* Sr2NiTeO6 [Fm-3m]: r2SCAN+U electrons per atom (filled shells, Ni 3d) 8.2, band centre from the valence band top (filled shells, Ni 3d) -2.58 eV, electrons per atom (filled shells, Te 5s) 0.6, band centre from the valence band top (filled shells, Te 5s) -9.45 eV, electrons per atom (filled shells, Te 5p) 1.2, band centre from the valence band top (filled shells, Te 5p) -5.54 eV
* monoclinic Br1 Ga1 I2 [No. 12], at 4.5 GPa: HISS+SOC calculated band gap 3.21 eV
* tetragonal B2 Co5 Si1 Zn2 [No. 127]: r2SCAN formation energy -0.20 eV per atom
* orthorhombic Ir1 Mg1 Sn2 [No. 63], -1.5% uniaxial strain along [001]: LDA density of states within about 0.2 eV of the Fermi level 0.301 states/eV per atom
* tetragonal Ca1 Ge1 Ru2 Si1 [No. 107]: r2SCAN field gradient Vzz (Ca) -3.62 ×10²¹ V/m², field gradient's asymmetry (Ca) 0.00, quadrupole coupling size (Ca) 3.57 MHz, highest NQR line (Ca) 0.764 MHz, field gradient Vzz (Ru) 8.33 ×10²¹ V/m², field gradient's asymmetry (Ru) 0.23
* a-Si<sub>25.6</sub>B<sub>7.3</sub>Zr<sub>1.7</sub>O<sub>65.5</sub>: r2SCAN+rVV10 (remark: a learned potential made the glass; the cells have voids) harmonic heat capacity (500 K) 0.961 J/(g K), harmonic heat capacity (600 K) 1.03 J/(g K)
* tetragonal Ho1 Se2 [No. 129]: r2SCAN + SOC (remark: The undoped crystal's own electrons and holes change the coefficient by 10 μV/K or more up to 10²⁰ per cm³ at 300 K, up to 10²¹ at 600 K and up to 10²¹ at 900 K, and the second set's often at heavier doping and lower temperature too. Those values hang on the overlap, and on giving electrons and holes the same relaxation time. r2SCAN can close a real gap) undoped Seebeck coefficient (300 K) 0 μV/K, undoped Seebeck coefficient (600 K) 1 μV/K, undoped Seebeck coefficient (900 K) 1 μV/K
* orthorhombic Al2 O5 Zr1 [No. 63], +0.5% biaxial strain in the (001) plane: rigid-ion Morse (force field) volume 11.3 Å³ per atom
* CsAl(SeO4)2 [P-3]: r2SCAN formation energy -1.51 eV per atom
* tetragonal B4 Nd1 [No. 127]: r2SCAN formation energy -0.64 eV per atom [experiment: formation enthalpy -266 kJ/mol (at 298 K)]
* cubic ordered Cd<sub>0.75</sub>Zn<sub>0.25</sub>S [No. 215], neutral cadmium vacancy, Cd-rich: r2SCAN change of net moment 0.0 μB
* monoclinic Cu2 Ga1 Se3 [No. 9]: r2SCAN nearest neighbours (Cu–Se) 2.37 Å, nearest neighbours (Ga–Se) 2.40 Å